Calculated properties

r2SCAN meta-GGA run on AcNb2O6 in #123 finished: theoretical density = 6.57 g/cc, signed distance to the hull of all other phases (positive above) = 22 meV atom⁻¹, E_coh per atom = 6.89 eV atom⁻¹, density of states at the Fermi level = 0.28 per eV per atom
r2SCAN meta-GGA run on FeNiCuGe2 in Pmma finished: d(log moment)/d(log volume) = 2.26, bulk modulus B = 138 GPa
r²SCAN+rVV10 run on C13H9Cu2N3O4 in #7 finished: me*[010] = 1.2 m0, effective mass of electrons along the ab-plane normal = 3.4 m0, electron effective mass along [100] = 17 m0
HSE06 hybrid DFT run on AgMg2Nb2O8 in #2 finished: maximum absolute local magnetic moment on Ag (atomic-sphere integration) = 0.54 μ_B, maximum absolute local magnetic moment on O (atomic-sphere integration) = 0.15 μ_B
r²SCAN+rVV10 run on Hf6AlP2 in #14 finished: theoretical density = 11.73 g/cc, signed distance to the hull of all other phases (positive above) = -30 meV atom⁻¹, E_coh per atom = 6.57 eV atom⁻¹, density of states at the Fermi level = 0.23 per eV per atom
r²SCAN with HSE06 band edges run on titanite-type CaGe2O5 in #15, N replacing O, 8f position, fractional coordinates 0.19, 0.44, 0.93, synthesis conditions most favouring the defect finished: formation energy at the VBM for charge state +3 = -0.01 eV, formation energy at the VBM for charge state +2 = 0.54 eV, formation energy at the VBM for charge state 0 = 3.10 eV, formation energy at the VBM for charge state -1 = 5.21 eV
r2SCAN meta-GGA run on La2CrO2Se2 in #2, at 300 kelvin finished: frequency below which phonons contribute 50% of κL in 100 nm grains = 72 cm⁻¹, frequency below which phonons contribute 90% of κL in 100 nm grains = 355 cm⁻¹
r²SCAN+rVV10 with HSE06 band edges run on P-3m1 AgScSe2 (10-12)/R-3m LaCuO2 (11-20) interface, coincidence cell 2 finished: valence band offset Ev(AgScSe2) − Ev(LaCuO2) = 1.65 eV, conduction band offset Ec(AgScSe2) − Ec(LaCuO2) = -0.812 eV
r²SCAN+U run on Cu2ZnTi2Ta2O12 in #1 finished: incompressibility = 163 GPa
r²SCAN+rVV10 run on Bi4Se3S3 in #160 finished: theoretical density = 7.05 g/cc, signed distance to the hull of all other phases (positive above) = 9 meV atom⁻¹, E_coh per atom = 3.19 eV atom⁻¹
r2SCAN meta-GGA run on Nb5W4Al in #123 finished: average QTAIM charge of Nb = 0.60 e, average QTAIM charge of W = -0.75 e, average QTAIM charge of Al = 0.00 e
r²SCAN+rVV10 run on wurtzite-stannite Ag2HgSnSe4 finished: fraction of incident sunlight absorbed by an opaque specimen = 72 %, T_lum (film thickness 10 nm) = 58 %, spectral width of the indefinite-permittivity range = 0.00 eV, interband ε2 averaged over 800–2500 nm = 2.9
HSE06 hybrid DFT run on Ag2ScGaSSe3 in #1 finished: maximum phonon frequency at Γ (simulation cell) = 348.3 cm⁻¹, ΔE_mix vs. C2 Ag2Ga2SSe3 and C2 Ag2Sc2SSe3 = 7.491 meV atom⁻¹
r2SCAN meta-GGA run on Ba3Ga2Sn4 in #12 finished: spectral reflectance R(λ) at 450 nm = 46 %, spectral reflectance R(λ) at 550 nm = 43 %, spectral reflectance R(λ) at 633 nm = 43 %, spectral reflectance R(λ) at 650 nm = 43 %
r²SCAN shifted to the HSE06 gap run on Na6PdF8 in Fm-3m finished: long-wavelength refractive index = 1.41, ε∞ = 1.98, index of refraction at 589 nm = 1.42, V-number = 54, direct absorption onset at α = 1 μm⁻¹ = 4.12 eV, calculated absorption onset relative to the band gap = 0.12 eV
WC run on CsBS2 in #71 finished: calculated minimum direct band gap = 2.940 eV
r²SCAN+rVV10 run on Mn4CoPtNi4 in #83 (remark: not the ground state; doubtful: it relaxed to a cell whose proportions differ from the given one's by over 8%; without LO-TO splitting) finished: highest-frequency Γ mode without LO–TO splitting = 303 cm⁻¹
HSE06 hybrid DFT run on LiCuZnHfS4 in #16, uniaxial strain ε = +2% along [010] finished: longest Li bond length in the first coordination shell = 2.410 Å, mean lateral strain ε_lat = -0.700 %
PET-OMat-S (machine-learned potential) run on W3Co2Al3 in #189, lattice parameters set to Ti3Co2Al3 values finished: second-order elastic constant C11 = 241.9 GPa, second-order elastic constant C12 = 127.7 GPa, second-order elastic constant C13 = 194.9 GPa, second-order elastic constant C33 = 140.3 GPa, second-order elastic constant C44 = 85.66 GPa
r2SCAN meta-GGA run on W2Mn3Fe in #166 finished: electric field gradient (EFG) Vzz at tungsten nuclei = -1.96 ×10²¹ V/m², electric field gradient asymmetry η at the tungsten nucleus = 0.67, electric field gradient (EFG) Vzz at manganese nuclei = -1.09 ×10²¹ V/m², electric field gradient asymmetry η at the manganese nucleus = 0.33, Mn NQCC (absolute value) = 8.73 MHz, maximum manganese nuclear quadrupole resonance (NQR) frequency = 2.57 MHz
DFT (PBEsol) run on Cu2Pt in #63 finished: density of states N(E) averaged over approximately EF ± 0.2 eV = 0.313 states/eV per atom, ħω_p (directional average) = 5.481 eV, orientationally averaged ρλ figure of merit = 11.63 10⁻¹⁶ Ω m²
r2SCAN meta-GGA run on Na2InBiBr6 in #146 (remark: without LO-TO splitting) finished: highest-frequency Γ mode without LO–TO splitting = 160 cm⁻¹
r²SCAN+rVV10 run on Rb2ZnCrS4 in #70 finished: distance to the convex hull = 67 meV atom⁻¹, E_coh per atom = 3.53 eV atom⁻¹, theoretical density = 3.21 g/cc
the bands' velocities (r²SCAN, with PBEsol's spin-orbit correction) run on Y4ThN5 in #87 finished: Drude plasma frequency from r2SCAN, SOC-corrected where applicable = 4.08 eV
HSE06 hybrid DFT run on Rb2TlRhBr6 in #225 finished: calculated bandgap = 1.95 eV
r2SCAN meta-GGA run on Zr2FePdBi2 in #122 finished: electron Fröhlich coupling constant = 0.388, polaron binding energy for electrons = 11 meV, e⁻ polaron eff. mass = 0.94 m0, effective longitudinal optical phonon frequency = 28 meV
r2SCAN meta-GGA run on O1-CoO2 in #164 finished: volume per atom = 10.2 Å³ per atom; vs measured: CoO2 (Cm): volume 10.12 Å³/atom (diffraction)
r2SCAN meta-GGA run on Rb4SSe in #166 finished: formation energy per atom = -1.24 eV atom⁻¹
r²SCAN shifted to the HSE06 gap run on Pb2CdPuO6 in #12 finished: refractive index for 589 nm light polarised at an angle of 3° to the b-axis = 2.40, n(589 nm) at 12° from c = 2.42, RI at 589 nm (vibration direction 25° from a) = 2.52
r²SCAN+rVV10 run on La6As3TeS2 in #12 finished: DOS at EF = 0.39 per eV per atom
HSE06 hybrid DFT run on WSeBr2I2 in #1 (remark: doubtful) finished: hole effective mass mh* harmonically averaged over directions = 1.348 m0
r2SCAN meta-GGA run on Zr2FeGe2 in #127 finished: occupation n_4d per Zr atom = 3.2, centre of gravity of the occupied Zr 4d states with respect to the Fermi energy = -2.28 eV, occupation n_3d per Fe atom = 6.7, centre of gravity of the occupied Fe 3d states with respect to the Fermi energy = -2.45 eV, occupation n_4s per Ge atom = 1.3, centre of gravity of the occupied Ge 4s states with respect to the Fermi energy = -9.45 eV